Calculated properties

r²SCAN run on A-site-ordered perovskite BaLaCo2O6 (P4/mmm) finished: maximum local magnetic moment = 1.99 μB, absolute spin polarisation at the Fermi level = 44 %
r²SCAN run on MoNi2B (Pnma) (remark: the magnetic order is undecided) finished: maximum local magnetic moment = 0.11 μB, magnetic polarization J = 0.10 T, absolute spin polarisation at the Fermi level = 17 %, FM stabilisation energy against the most favourable competing order = 1 meV per magnetic atom
HSE06 run on NaPbNbTcO6 (Cm, #8) finished: maximum local magnetic moment = 1.66 μB, magnetic polarization J = 0.00 T, FM stabilisation energy against the most favourable competing order = -84 meV per magnetic atom
r²SCAN run on U2RuGa8 (P4/mmm, #123) finished: maximum local magnetic moment = 2.21 μB, magnetic polarization J = 0.00 T, absolute spin polarisation at the Fermi level = 0.0 %, FM stabilisation energy against the most favourable competing order = -117 meV per magnetic atom
r²SCAN+U run on O3-type sodium ferrite finished: maximum local magnetic moment = 4.03 μB, magnetic polarization J = 0.00 T, FM stabilisation energy against the most favourable competing order = -1 meV per magnetic atom; vs measured: saturation moment per atom = 1.25 μB (in a saturating field, pulsed-field magnetization to 25 T); NaFeO2 (β, Pna21): ordered moment = 4.2 μB (for Fe, 290 K)
r²SCAN run on YbLu2ScO6 (R3, #146) finished: maximum local magnetic moment = 0.93 μB, magnetic polarization J = 0.09 T, FM stabilisation energy against the most favourable competing order = 0.0 meV per magnetic atom
GGA-PBE run on CePt4B (P6/mmm, #191) finished: maximum local magnetic moment = 0.65 μB, magnetic polarization J = 0.01 T, absolute spin polarisation at the Fermi level = 0.0 %, FM stabilisation energy against the most favourable competing order = -1 meV per magnetic atom
r²SCAN+U run on Fe3O2(SO4)2 (P-1, #2) finished: maximum local magnetic moment = 3.92 μB, magnetic polarization J = 0.27 T, FM stabilisation energy against the most favourable competing order = -107 meV per magnetic atom
r²SCAN run on FeCoIr2 (Fm-3m, #225) finished: maximum local magnetic moment = 3.28 μB, magnetic polarization J = 1.65 T, absolute spin polarisation at the Fermi level = 48 %, FM stabilisation energy against the most favourable competing order = 14 meV per magnetic atom
r²SCAN run on Sc2Mn3Si (P63/mmc) finished: maximum local magnetic moment = 3.20 μB, magnetic polarization J = 0.34 T, absolute spin polarisation at the Fermi level = 8 %, FM stabilisation energy against the most favourable competing order = -71 meV per magnetic atom
r²SCAN+U+rVV10 run on MnVO3(SO4) (P1, #1) finished: maximum local magnetic moment = 3.27 μB, magnetic polarization J = 0.00 T, FM stabilisation energy against the most favourable competing order = -3 meV per magnetic atom
r²SCAN run on CsMnIO6 (P312, #149) finished: maximum local magnetic moment = 2.49 μB, magnetic polarization J = 0.00 T, FM stabilisation energy against the most favourable competing order = -4 meV per magnetic atom